DFT results

tetragonal PtNi2Hf2 [P4/mbm, #127] by r2SCAN => imaginary part of the dielectric constant due to interband transitions at 3 eV 15, imaginary part of the dielectric constant due to interband transitions at 5 eV 9.8
K2CuP [Cmcm], holes by r2SCAN+SOC (remark: The undoped crystal's own electrons and holes change the coefficient by 10 μV/K or more up to 10¹⁸ per cm³ at 900 K, and the second set's often at heavier doping and lower temperature too. Those values hang on the gap, and on giving electrons and holes the same relaxation time. r2SCAN usually makes a gap too narrow. HSE06 gives these bands a gap of 1.88 eV) => 600 K Seebeck coefficient when doped to 1e+18 carriers per cubic centimeter 765 μV K⁻¹, 600 K Seebeck coefficient when doped to 1e+19 carriers per cubic centimeter 567 μV K⁻¹, 600 K Seebeck coefficient when doped to 1e+20 carriers per cubic centimeter 371 μV K⁻¹, 600 K Seebeck coefficient when doped to 1e+21 carriers per cubic centimeter 186 μV K⁻¹
rhombohedral Y3La5S8 [R-3m, #166] by r2SCAN => mean atoms-in-molecules (AIM) basin volume for La 22.7 Å3, mean atoms-in-molecules (AIM) basin volume for Y 15.6 Å3, mean atoms-in-molecules (AIM) basin volume for S 27.7 Å3
tetragonal CuIr4Sr2Sb3 [P-4m2, #115] by r2SCAN (remark: doubtful) => c lattice constant 10.97 Å
orthorhombic CuBa4 [Cmce, #64] by optB86b-vdW => sliding barrier ΔE_slide 5.46 meV/Å^2, interlayer sliding barrier (at the harder gap if there are two) 5.46 meV/Å^2
rhombohedral PbGe2Si3N8 [R-3m, #166] by PET-OMat-S+D3(BJ) (machine-learned potential) => cell volume per atom 10.0 A^3/atom
Ti4CSe5 [C2/m] by r2SCAN => unscreened plasma energy of the conduction electrons 2.50 eV, minimum unscreened plasma energy over polarizations 1.15 eV, lowest plasmon frequency 20.30 eV, solar energy absorption of an opaque layer 57 %, visible transmittance T_vis at a film thickness of 10 nm 41 %, hyperbolic bandwidth 0.08 eV
C30H36Br2N2O4 [P-1] by r2SCAN+rVV10 => N 2p PDOS per atom integrated over occupied states 3.3, normalized first moment of the occupied N 2p projected density of states about the VBM -5.36 eV, Br 4p PDOS per atom integrated over occupied states 5.0, normalized first moment of the occupied Br 4p projected density of states about the VBM -2.09 eV
monoclinic TiCl3 [C2/c, #15] by r2SCAN+U+rVV10 => dNN(Ti–Cl) 2.38 Å
La4ZnIn3 [P4/mmm] by r2SCAN => hyperbolic bandwidth 0.00 eV, mean ε2 over 800–2500 nm (interband only, no Drude term) 35
rhombohedral ScMg2SbO6 [R3, #146], holes by HSE06+SOC => 600 K Seebeck coefficient when doped to 1e+18 carriers per cubic centimeter 867 μV K⁻¹, 600 K Seebeck coefficient when doped to 1e+19 carriers per cubic centimeter 669 μV K⁻¹, 600 K Seebeck coefficient when doped to 1e+20 carriers per cubic centimeter 470 μV K⁻¹, 600 K Seebeck coefficient when doped to 1e+21 carriers per cubic centimeter 274 μV K⁻¹
C18H12Br5Fe2N6S6 [R3] by HSE06 => calculated electronic band gap 2.41 eV
Hf7TiC6N2 [Cm], neutral N vacancy (site 1 of 2), 32-atom cell by rMS-RPBEl => density of states N(E) averaged over approximately EF ± 0.4 eV 0.176 states/eV per atom
monoclinic SnBa2Te3 [C2/c, #15] by r2SCAN+SOC => undoped Seebeck coefficient α at 900 K (scattering rate ∝ DOS) -1062 μV K⁻¹
tetragonal AlZnPdNi [P4mm, #99] by r2SCAN => Fermi-level density of states 0.41 per eV per atom
rhombohedral ZnHg2BeTe4 [R3m, #160] by PET-OMat-S (machine-learned potential) => cell volume per atom 31.3 A^3/atom
C20H16 [P-1], at 4.5 GPa by HLE16 (remark: doubtful) => reciprocal of the direction-averaged inverse hole effective mass 2.951 m_e
monoclinic AgRb4Cs3F8 [C2/m, #12] by r2SCAN => principal EFG component Vzz at the Ag site 11.9 ×10²¹ V/m², asymmetry parameter of the electric field gradient at Ag 0.10
pseudobrookite Ti2MgO5 by vdW-DF2 => formation energy -3.35 eV/atom [experiment: formation enthalpy -2509 kJ/mol, or -3.251 eV/atom (298 K, NIST-JANAF thermochemical tables)]
trigonal Au2YAs2 [P-3m1, #164] by PET-OMat-S (machine-learned potential) => minimum optical phonon frequency ω_min at the Γ point (imaginary modes negative) 46.31 cm⁻¹
rhombohedral LiGeTe2(01-12) surface [R-3m, #166] by r2SCAN+rVV10 => vacuum work function 4.32 eV
MgZn3S4 [P-43m], Li on Mg's site, in the growth that favours it most by r2SCAN with HSE06 band edges => E_form (EF at midgap) -0.08 eV
monoclinic C15H17NO3 [P21, #4] by r2SCAN => bandgap (r2SCAN, SOC not included) 4.46 eV
tetragonal AlZn2AgO4 [I-42m, #121] by r2SCAN => average on-site force constant of Ag 71 N/m, average on-site force constant of Zn 153 N/m, average on-site force constant of Al 432 N/m, average on-site force constant of O 227 N/m
Y4PTe2S [P2/m] by r2SCAN+rVV10 => imaginary part of the dielectric constant due to interband transitions at 3 eV 4.6, imaginary part of the dielectric constant due to interband transitions at 5 eV 8.6
orthorhombic LiCm2HO3 [Immm, #71] by r2SCAN => calculated electronic band gap 2.43 eV
Au4SnSb [C2/m] by r2SCAN => DOS at the Fermi level (SOC included) 0.38 per eV per atom
tetragonal Cu3Li2 [I4/mmm, #139] by r2SCAN => width of the photon-energy range with indefinite permittivity 0.00 eV, CIELAB chroma 17, color coordinate L* 88, a* (CIE 1976 L*a*b*) 5, b* (yellowness/blueness) 16, lowest plasma energy ħω_p over all polarisations 5.43 eV
Zn2SiO4-II by r2SCAN => εs 8.9 [experiment: Zn2SiO4 (willemite, R-3): static permittivity 6.5 (ceramic, at microwave frequency)]
orthorhombic InZn3Ag4 [Immm, #71] by r2SCAN => formation energy 0.01 eV/atom
monoclinic Al2B4As3PSb2 [Cm, #8] by PET-OMat-S (machine-learned potential) => longitudinal sound velocity vl (polycrystalline) 6.190 km s⁻¹, transverse wave speed cT in a polycrystalline solid 3.718 km s⁻¹, θD from elastic constants 465.0 K
trigonal AlBiTeO6 [P-31c, #163], holes by HSE06+SOC => 600 K Seebeck coefficient when doped to 1e+18 carriers per cubic centimeter 591 μV K⁻¹, 600 K Seebeck coefficient when doped to 1e+19 carriers per cubic centimeter 394 μV K⁻¹, 600 K Seebeck coefficient when doped to 1e+20 carriers per cubic centimeter 209 μV K⁻¹, 600 K Seebeck coefficient when doped to 1e+21 carriers per cubic centimeter 98 μV K⁻¹